Simulation summary

[r2SCAN meta-GGA] Cs₂K₂Cd₃O₅ in P1̄: 2p orbital population per O atom (occupied states) = 5.3, occupied O 2p band centre relative to the VBM = -1.14 eV
[r2SCAN+rVV10] Fm-3m LaS(100) on Cmcm ScGe2(010): ideal work of separation = 1.92 J/m2, shortest film–substrate distance = 3.02 Å, junction contact potential = -3.07 eV
[r2SCAN+rVV10] Pb₃O₂(SO₄) in Cmcm: 2p orbital population per O atom (occupied states) = 4.9, occupied O 2p band centre relative to the VBM = -3.33 eV
[HSE06 hybrid DFT] SrNi₂(PO₄)₂ (011̄) surface in P1̄, top layer O, then O and O, from the bulk band edges: surface IP = 7.76 eV
[DFT (PBEsol)] Hf₄BO₃ in Pm3̄m, in the Hf₄BN₃ lattice: mean density of states in a window of roughly ±0.2 eV centred on EF = 0.423 states/eV per atom, Hill-averaged shear modulus GH = 94.64 GPa, aggregate Young's modulus Y (VRH) = 248.2 GPa, stiffness matrix element C11 = 468.5 GPa, stiffness matrix element C12 = 94.57 GPa, stiffness matrix element C44 = 57.77 GPa
[r2SCAN meta-GGA] NiCuAl in Cmcm, (010) biaxial strain, ε = +1.2% (remark: without LO-TO splitting): highest phonon wavenumber at q = 0 (without LO–TO splitting) = 347 1/cm
[r2SCAN+rVV10] KCdNpCl6 in P-31c: volume per atom = 30.5 Å3/atom
[r2SCAN+rVV10] MnCrS₄ in P2/m: free-carrier plasma frequency = 2.18 eV, √⟨v_F²⟩ = 3.06 ×10⁵ m/s, interconnect figure of merit ρλ = 33.4 ×10⁻¹⁶ Ω m², min. plasma freq. = 1.61 eV, Drude plasma energy (maximum over directions) = 2.65 eV, resistivity–mean free path product along the best axis = 22.3 ×10⁻¹⁶ Ω m²
[r2SCAN meta-GGA] PON in P1: enthalpy of formation = -1.27 eV per atom [lab value: PON (alloy, I-42d): formation enthalpy -371.7 kJ/mol (298 K, high-temperature solution calorimetry in sodium molybdate melt)]
[r2SCAN meta-GGA] MnFe5Rh6 in Cmmm: Mn 3d contribution to N(EF) in states per eV per Mn atom = 0.18, Fe 3d contribution to N(EF) in states per eV per Fe atom = 0.94, Rh 4d contribution to N(EF) in states per eV per Rh atom = 0.19
[r2SCAN meta-GGA] PuRh3B2 in P6/mmm: mean net atomic charge of Pu from Bader analysis = 1.21 e, mean net atomic charge of Rh from Bader analysis = -0.36 e, mean net atomic charge of B from Bader analysis = -0.06 e
[vdW-DF-cx] Sr(NO₃)₂ in Pa3̄: stiffness matrix element C33 = 44.4 GPa, stiffness matrix element C44 = 19.1 GPa, stiffness matrix element C66 = 19.1 GPa [lab value: C44 14.6 GPa (single crystal, 293 K, ultrasonic)]
[HSE06 hybrid DFT] Zr₆SiSb₂ (101̄0) surface in P6̄2m, 19.5 Å slab: E_vac − EF = 3.77 eV
[PBEsol+SOC] CsUZrTe5 in Pmma, +1.5% shear strain between [001] and [010]: mean density of states in a window of roughly ±0.4 eV centred on EF = 0.832 states/eV per atom, maximum spin magnetic moment on a single atom = 1.439 μB, maximum on-site orbital magnetic moment (absolute value) = 2.140 μB
[r2SCAN+rVV10] KCdAsBr6 in P312: enthalpy of formation = -0.97 eV per atom
[LDA (VWN)+SOC] ZrMo₃ in Fm3̄m, in the TiMo₃ lattice: calculated Eg = 0.00 eV